Computed values

Crystal	Space group	Method	Remark	Result	observed
Ba₂PdSb₂	C2/m, no. 12	r²SCAN+rVV10	-	distance to the convex hull 41 meV per atom; energy of cohesion 3.98 eV atom⁻¹; DOS at E_F 0.49 per eV per atom; unrenormalised electronic heat capacity coefficient 5.80 mJ/(mol K²); crystal density 6.20 g/cm3; SOC-corrected formation energy -1.079 eV atom⁻¹	-
CuCoB2O5	C2/c	PET-OMat, harmonic, on a structure that the potential relaxed and DFT didn't	-	edge ratio ν_high/ν_low of the lowest-lying vibrational band gap predicted by an ML potential (1 for a gapless spectrum) 1.03; MLIP zero-point energy E_ZPE 95.8 meV per atom; vibrational entropy at 298 K by a learned potential 137.7 J/(mol K)	-
L11 PtPd	R3̄m, no. 166	DFT-PBEsol	-	lowest Γ-point phonon frequency excluding acoustic modes (imaginary reported as negative) 108.2 1/cm; average linear thermal expansion coefficient at room temperature 9.122 ppm/°C; basal-plane linear expansion coefficient α_⊥ at room temperature 7.941 ppm/°C; linear expansion coefficient α_∥c at room temperature 11.48 ppm/°C; Grüneisen γ(300 K) 2.414; C_P(T = 300 K) 51.22 J/(mol K)	-
CsLa₂CuSe₄	Cmcm, no. 63	r²SCAN+rVV10	-	isochoric heat capacity C_V at T = 50 K 94.4 J/(mol K); isochoric heat capacity C_V at T = 100 K 157.6 J/(mol K); isochoric heat capacity C_V at T = 200 K 187.2 J/(mol K); isochoric heat capacity C_V at T = 298 K 193.6 J/(mol K); isochoric heat capacity C_V at T = 600 K 198.4 J/(mol K); isochoric heat capacity C_V at T = 1000 K 199.2 J/(mol K)	-
Rb₂Ba(CO₃)₂	R3̄m, no. 166	a learned potential, harmonic, at constant volume, without any electrons' part, on a structure that the potential relaxed and DFT didn't	-	MLIP harmonic C_V(298 K) 190 J/(mol K)	-
TiSi2N4	Pnma	PET-MAD, harmonic, on a structure that the potential relaxed and DFT didn't	-	edge ratio ν_high/ν_low of the lowest-lying vibrational band gap predicted by an ML potential (1 for a gapless spectrum) 1.12; MLIP zero-point energy E_ZPE 100.0 meV per atom; vibrational entropy at 298 K by a learned potential 81.2 J/(mol K)	-
Zr₂Co	I4/mcm, no. 140	PBEsol+DMFT	-	Sommerfeld coefficient γ 8.970 mJ/(mol K²)	Sommerfeld coefficient = 27.99 mJ/(mol K²) (at a low temperature, by calorimetry)
Hf3V2Ga6	Pmmn	DFT-r2SCAN	-	distance to the convex hull 6 meV per atom; energy of cohesion 4.63 eV atom⁻¹; DOS at E_F 0.41 per eV per atom; unrenormalised electronic heat capacity coefficient 10.7 mJ/(mol K²); crystal density 9.54 g/cm3; SOC-corrected formation energy -0.494 eV atom⁻¹	-
NbMoSeTe₃	P3m1, no. 156	PBEsol+DMFT	-	Sommerfeld coefficient γ 10.986 mJ/(mol K²)	-
inverse perovskite Tm₃InN	-	DFT-r2SCAN	-	distance to the convex hull 0.0 meV per atom; DOS at E_F 0.37 per eV per atom; unrenormalised electronic heat capacity coefficient 4.35 mJ/(mol K²); crystal density 10.16 g/cm3	-
Y₂PdN₂	I4/mmm, no. 139	DFT-r2SCAN	-	distance to the convex hull 8 meV per atom; energy of cohesion 5.94 eV atom⁻¹; DOS at E_F 0.011 per eV per atom; unrenormalised electronic heat capacity coefficient 0.15 mJ/(mol K²); crystal density 6.87 g/cm3	-
Y₂ZrP₃	I4/mmm, no. 139	DFT-r2SCAN	-	lowest Γ-point phonon frequency excluding acoustic modes (imaginary reported as negative) 106.5 1/cm; average linear thermal expansion coefficient at room temperature 9.191 ppm/°C; Grüneisen γ(300 K) 1.625; C_P(T = 300 K) 138.54 J/(mol K); 298.15 K entropy 169.44 J/(mol K)	-
Rh₂PdSi₂	P4/mbm, no. 127	DFT-r2SCAN	-	distance to the convex hull 58 meV per atom; energy of cohesion 5.61 eV atom⁻¹; DOS at E_F 0.37 per eV per atom; unrenormalised electronic heat capacity coefficient 4.40 mJ/(mol K²); crystal density 9.16 g/cm3	-
PrNi₂Sn₂	I4/mmm, no. 139	DFT-r2SCAN	4f levels left out	distance to the convex hull 45 meV per atom; DOS at E_F 0.68 per eV per atom; unrenormalised electronic heat capacity coefficient 8.00 mJ/(mol K²); crystal density 8.07 g/cm3; SOC-corrected formation energy -0.501 eV atom⁻¹	-
Hg₂TeSe	I4̄2d, no. 122	r²SCAN+rVV10	-	distance to the convex hull 17 meV per atom; energy of cohesion 1.86 eV atom⁻¹; DOS at E_F 0.006 per eV per atom; unrenormalised electronic heat capacity coefficient 0.056 mJ/(mol K²); crystal density 7.94 g/cm3; SOC-corrected formation energy -0.206 eV atom⁻¹	-
SrCa₅Au₆	Cmmm, no. 65	DFT-r2SCAN	-	distance to the convex hull 49 meV per atom; energy of cohesion 3.53 eV atom⁻¹; DOS at E_F 0.68 per eV per atom; unrenormalised electronic heat capacity coefficient 19.2 mJ/(mol K²); crystal density 8.43 g/cm3; SOC-corrected formation energy -0.801 eV atom⁻¹	-